Computed values

At the HSE06 level, orthorhombic Li₂MgGeTe₄ (Pmn2₁) shows a calculated minimum direct band gap of 1.84 eV and a calculated band gap with SOC of 1.45 eV.
According to HSE06, tetragonal Nb₂NiRuSn₂ (I-42d) has a calculated minimum direct band gap of 0.88 eV, a calculated band gap with SOC of 0.57 eV and a calculated minimum vertical band gap in the presence of SOC of 0.87 eV.
According to HSE06, monoclinic Tl₆BrCl₅ (C2/m) has a calculated minimum direct band gap of 2.94 eV, a calculated band gap with SOC of 2.73 eV and a calculated minimum vertical band gap in the presence of SOC of 2.73 eV.
At the HSE06 level, trigonal Sc₂GaF₉ (P-3m1) shows a calculated minimum direct band gap of 9.11 eV and a calculated band gap with SOC of 9.07 eV.
According to HSE06, tetragonal Ba₄Zr₃O₁₀ (I4/mmm) has a calculated minimum direct band gap of 4.90 eV and a calculated band gap with SOC of 4.71 eV.
At the HSE06 level, orthorhombic BiIn₂TaO₈ (Cmmm) shows a calculated minimum direct band gap of 1.66 eV, a calculated band gap with SOC of 1.71 eV and a calculated minimum vertical band gap in the presence of SOC of 1.71 eV.
At the HSE06 level, Be3Zn3P4 (Pm) shows a calculated minimum direct band gap of 1.95 eV.
According to HSE06, Y2Cu2O2TeS (P4mm) has a calculated minimum direct band gap of 1.95 eV, a calculated band gap with SOC of 1.76 eV and a calculated minimum vertical band gap in the presence of SOC of 1.76 eV.
At the r2SCAN+rVV10 level, NbRhSe4 (Pmn21) shows a calculated minimum direct band gap of 0.14 eV.
At the PBE0 level, hübnerite (manganese tungstate) shows a calculated minimum direct band gap of 4.39 eV.
At the G0W0 from r2SCAN, plus r2SCAN's shift by spin-orbit coupling level, Sr2Si5N8 (Pmn21) (on the r2SCAN structure) shows a calculated minimum direct band gap of 5.10 eV. Experimentally, Sr2Si5N8 (Pmn21) has an optical gap of 4.68 eV (at an unstated temperature, by diffuse reflection, on a powder).
According to HSE06, elpasolite Cs₂NaEuF₆ has a calculated minimum direct band gap of 5.24 eV.
According to vdW-DF3-opt2, rhombohedral holmium oxyfluoride (remark: 4f levels left out) has a calculated minimum direct band gap of 5.07 eV.
At the HSE06 level, cubic Rb₂AgGdCl₆ (Fm-3m) shows a calculated minimum direct band gap of 5.29 eV.
According to r2SCAN, ZnAl4ZrN6 (Cm) has a calculated minimum direct band gap of 3.76 eV.
According to HSE06, GeAs2Te4 (Pnma) has a calculated minimum direct band gap of 1.03 eV, a calculated band gap with SOC of 0.78 eV and a calculated minimum vertical band gap in the presence of SOC of 0.90 eV.
According to HSE06, monoclinic SrNi₂F₈ (C2) has a calculated minimum direct band gap of 2.93 eV.
According to HSE06, monoclinic Ba₃Ge₂As₄ (C2/c) has a calculated minimum direct band gap of 0.35 eV, a calculated band gap with SOC of 0.32 eV and a calculated minimum vertical band gap in the presence of SOC of 0.34 eV.
At the HSE06 level, RaF2 (Fm-3m) shows a calculated minimum direct band gap of 8.08 eV.
According to HSE06, orthorhombic Na₂ZnSn₂S₆ (Fdd2) has a calculated minimum direct band gap of 2.83 eV, a calculated band gap with SOC of 2.82 eV and a calculated minimum vertical band gap in the presence of SOC of 2.82 eV. Measurements on it find a band gap of 2.71 eV (orthorhombic).
According to HSE06, tetragonal zinc germanate (P4₁22) has a calculated minimum direct band gap of 3.76 eV and a calculated band gap with SOC of 3.74 eV. In experiments on Zn2GeO4 (R-3), the band gap is 4.9 eV (300 K). In experiments on Zn2GeO4 (willemite, R-3), the band gap is 4.6 eV.
At the HSE06 level, monoclinic C₁₇H₁₀BrNO₄ (P2₁) shows a calculated minimum direct band gap of 3.57 eV and a calculated band gap with SOC of 3.49 eV.
According to HSE06, monoclinic CsBaNbO₄ (P2₁/m) has a calculated minimum direct band gap of 5.96 eV and a calculated band gap with SOC of 5.92 eV.
At the HSE06 level, orthorhombic LiAt·H₂O (Pmma) shows a calculated minimum direct band gap of 3.75 eV, a calculated band gap with SOC of 2.85 eV and a calculated minimum vertical band gap in the presence of SOC of 2.94 eV.